Computed values

Mg3N2 (Ia-3) by DFT (r2SCAN) -> orientation-averaged linear expansion coefficient α(300 K) 8.7 10⁻⁶/K, mean coefficient of linear thermal expansion from 300 to 1000 K 10.8 10⁻⁶/K, full-QHA average linear expansion coefficient α at 300 K 9.0 10⁻⁶/K, thermodynamic Gruneisen parameter (300 K) 1.21, rate of pressure rise with temperature at constant volume at 300 K 3.0 MPa/K, ZPE-induced relative change in equilibrium volume 1.03 % of volume; vs expt.: Mg3N2 (Ia-3): linear thermal expansion coefficient = 11.4 10⁻⁶/K (film, 100 nm, 300 to 900 K, X-ray diffraction)